Ag5ZnSn (space group P4/mmm); r2SCAN; 4d-projected electron count per Ag site in the occupied bands: 9.9; barycentre of the filled part of the Ag 4d band referenced to the Fermi energy: -4.94 eV; 3d-projected electron count per Zn site in the occupied bands: 10; barycentre of the filled part of the Zn 3d band referenced to the Fermi energy: -7.66 eV; 5s-projected electron count per Sn site in the occupied bands: 1.7; barycentre of the filled part of the Sn 5s band referenced to the Fermi energy: -7.40 eV
triclinic CaGe2O5; a hybrid's calculation of manganese's light (HSE06 ΔSCF on r²SCAN+U's structure, scaled to measurement); Mn²⁺ emission energy: 2.03 eV
Cu2Gd2O2SeS (space group P4mm); r2SCAN; Curie temperature (Tc): 2.2 K; TMF: 9.4 K; asymptotic Curie temperature: -25 K; magnon bandwidth W: 0.72 meV
calcium magnesium antimonide CaMg2Sb2 (space group P-3m1), free holes; HSE06+SOC; largest ratio of power factor to scattering time at 300 K: 3.5 ×10¹⁰ W/(m K² s); largest ratio of power factor to scattering time at 600 K: 11 ×10¹⁰ W/(m K² s); largest ratio of power factor to scattering time at 900 K: 21 ×10¹⁰ W/(m K² s)